When a Se substitutional on Br ($\mathrm{Se_{Br}}$) in tetragonal K$_2$PtBr$_4$ (potassium platinum bromide) in P4/mmm (1/16 substitution) is calculated with r2SCANh, the calculated largest spacing between adjacent energy levels near the Fermi level is 1.291 eV, the calculated energy gap between occupied and unoccupied states is 1.291 eV and the net spin magnetisation per cell is 1 Bohr magnetons.

When a neutral O interstitial in Sn3GeSi2 in I-4m2 (30-atom cell) is calculated with HSE, the calculated largest spacing between adjacent energy levels near the Fermi level is 0.747 eV and the calculated energy gap between occupied and unoccupied states is 0.747 eV.

We ran mTASK on CsRbAg2ZrTe4 in P2 and found that its calculated largest spacing between adjacent energy levels near the Fermi level is 2.533 eV and its calculated energy gap between occupied and unoccupied states is 2.533 eV.

We ran OFR2 on a Bi substitutional on Ca ($\mathrm{Bi_{Ca}}$) (site 1 of 2) in monoclinic CaMoO$_4$ (calcium molybdenum oxide) in C2/m (1/4 substitution) and found that its calculated largest spacing between adjacent energy levels near the Fermi level is 2.392 eV and its calculated energy gap between occupied and unoccupied states is 0.802 eV. As measured, undoped CaMoO4 (I41/a) has a band gap of 4.76 eV (single crystal, optical absorption edge).

We ran HSE on a Sn substitutional on In ($\mathrm{Sn_{In}}$) in monoclinic K$_2$TlInO$_4$ (potassium thallium indium oxide) in P2/m (1/4 substitution) and found that its calculated largest spacing between adjacent energy levels near the Fermi level is 2.277 eV and its calculated energy gap between occupied and unoccupied states is 0.000 eV.

We ran HSE on Sb substituting for Te (site 1 of 6) in Sn3Ge5Se2Te6 in Cm (1 in 18) and found that its calculated largest spacing between adjacent energy levels near the Fermi level is 0.244 eV and its calculated energy gap between occupied and unoccupied states is 0.000 eV.

We ran HSE on orthorhombic Al7 As5 P2 in Imm2 and found that its calculated largest spacing between adjacent energy levels near the Fermi level is 1.985 eV and its calculated energy gap between occupied and unoccupied states is 1.985 eV.

We ran PBE0 on a Hg substitutional on Ga ($\mathrm{Hg_{Ga}}$) in alpha-Ga$_2$O$_3$ in R$\bar{3}$c (1/16 substitution) and found that its calculated largest spacing between adjacent energy levels near the Fermi level is 2.870 eV, its calculated energy gap between occupied and unoccupied states is 0.000 eV, its net spin magnetisation per cell is 1 Bohr magnetons and its largest local spin magnetic moment μ$_{spin}$ is 0.202 Bohr magnetons. In experiments on undoped Ga2O3 (α, corundum, R-3c), the band gap is 5.1 eV.

When a S substitutional on O ($\mathrm{S_{O}}$) in orthorhombic PbO$_2$ (lead oxide) in Pnnm (1/16 substitution) is calculated with HSE, the calculated largest spacing between adjacent energy levels near the Fermi level is 0.406 eV and the calculated energy gap between occupied and unoccupied states is 0.406 eV. Experiment gives undoped PbO2 (β, P42/mnm) an optical gap of 1.7 eV.

When P substituting for Ag in chalcopyrite AgGaS2 in I-42d (1 in 10) is calculated with r2SCANh, the calculated largest spacing between adjacent energy levels near the Fermi level is 1.491 eV and the calculated energy gap between occupied and unoccupied states is 1.491 eV. Experiment gives undoped AgGaS2 (I-42d) a band gap of 2.73 eV (direct).

When stannite Cu2CdGeSe4 in I-42m is calculated with r²SCAN, the calculated largest spacing between adjacent energy levels near the Fermi level is 0.232 eV and the calculated energy gap between occupied and unoccupied states is 0.155 eV. In experiments on Cu2CdGeSe4 (I-42m), the band gap is 1.2 eV (tetragonal stannite, single crystal, 300 K, optical absorption).

When monoclinic MgCd$_2$Te$_3$ (magnesium cadmium telluride) in Cm is calculated with GGA-PBEsol, the calculated largest spacing between adjacent energy levels near the Fermi level is 1.156 eV and the calculated energy gap between occupied and unoccupied states is 1.156 eV.

We ran HISS on weberite-type Ag2CoAlF7 and found that its calculated largest spacing between adjacent energy levels near the Fermi level is 4.433 eV, its calculated energy gap between occupied and unoccupied states is 4.433 eV and its largest local spin magnetic moment μ$_{spin}$ is 2.751 Bohr magnetons.

We ran HSE on Fe substituting for In in In2S3 in R-3c (1 in 16) and found that its calculated largest spacing between adjacent energy levels near the Fermi level is 1.604 eV, its calculated energy gap between occupied and unoccupied states is 1.604 eV, its net spin magnetisation per cell is 5 Bohr magnetons and its largest local spin magnetic moment μ$_{spin}$ is 4.036 Bohr magnetons. Measurements on undoped In2S3 (β, I41/amd) find a band gap of 2.0 eV.

We ran HSE on a Sc substitutional on Zr ($\mathrm{Sc_{Zr}}$) in monoclinic Ge2 O6 Zr1 in C2/c (1/4 substitution) (remark: doubtful: the cell may not be fully relaxed) and found that its calculated largest spacing between adjacent energy levels near the Fermi level is 5.129 eV, its calculated energy gap between occupied and unoccupied states is 0.594 eV and its largest local spin magnetic moment μ$_{spin}$ is 0.365 Bohr magnetons.

We ran HSE06+D3(BJ) on Bi substituting for Te (next to 1 Hg and 3 Zn) in HgZnSTe in P2 (1 in 6) and found that its calculated largest spacing between adjacent energy levels near the Fermi level is 0.643 eV and its calculated energy gap between occupied and unoccupied states is 0.000 eV.